Calculated properties

sulphur monoxide (#20) was studied in r²SCAN+rVV10, where its V/N equals 16 A^3/atom.

Within mBEEF, Y2PtPdP2 (P-6m2) is found to have a V/N of 19 A^3/atom.

Cu4Pt5Mo (#123) (+1% biaxial strain parallel to (001)) was studied in r2SCAN meta-GGA, where its V/N equals 14 A^3/atom.

InCuSeS (#24) was studied in r2SCAN meta-GGA, where its V/N equals 23 A^3/atom.

AuRhTa2 (#139) was studied in r2SCAN meta-GGA, where its V/N equals 16 A^3/atom.

Within r2SCAN meta-GGA, Co2Fe6N (#139) is found to have a V/N of 11 A^3/atom.

SnY4SbSe2 (#10) was studied in r²SCAN+rVV10, where its V/N equals 27 A^3/atom.

Within DFT (PBEsol), plutonium diselenide (#129) (+0.5% biaxial strain parallel to (001)) is found to have a V/N of 22 A^3/atom.

Within r2SCAN meta-GGA, PtSe (P63/mmc) is found to have a V/N of 19 A^3/atom.

Within r²SCAN+rVV10, SnCr2Se5 (#52) is found to have a V/N of 22 A^3/atom.

KNaAg2Se2 (P-3m1) was studied in HSE06 hybrid DFT, where its V/N equals 25 A^3/atom.

Rh2MgSb (#225) was studied in r2SCAN meta-GGA, where its V/N equals 16 A^3/atom.

Within GAM, TlLi2PBr6 (#148) is found to have a V/N of 32 A^3/atom.

Cu2Mn3GaO8 (P43212) was studied in r²SCAN+rVV10, where its V/N equals 10 A^3/atom.

RhC2O5 (#143) was studied in r²SCAN+rVV10, where its V/N equals 13 A^3/atom.

Cu5S (#12) was studied in DFT (PBEsol), where its V/N equals 12 A^3/atom.

Within HSE06 hybrid DFT, ordered In1.5Ga0.5S1.5Se1.5 (#146) is found to have a V/N of 23 A^3/atom.

W6Mo2Nb2Ta (#8) was studied in HSE06 hybrid DFT, where its V/N equals 16 A^3/atom.

Within r²SCAN+U, Cr4Co3LaO12 (#204) is found to have a V/N of 10 A^3/atom.

MgPb4SeTe4 (#139) was studied in SevenNet-l3i5 (machine-learned potential), where its V/N equals 33 A^3/atom.

In the lab, MgNa2B4N4H20 (I41/a) shows a volume of 9.08 Å³/atom (298 K, diffraction). MgNa2B4N4H20 (#88) was studied in r2SCAN meta-GGA, where its V/N equals 9 A^3/atom.

full-Heusler InNi2Sc was studied in r2SCAN meta-GGA, where its V/N equals 15 A^3/atom.

Within SevenNet-0 (machine-learned potential), AgPdPtSb (#216) is found to have a V/N of 18 A^3/atom.

IrAsSe (#198) was studied in r2SCAN meta-GGA, where its V/N equals 18 A^3/atom.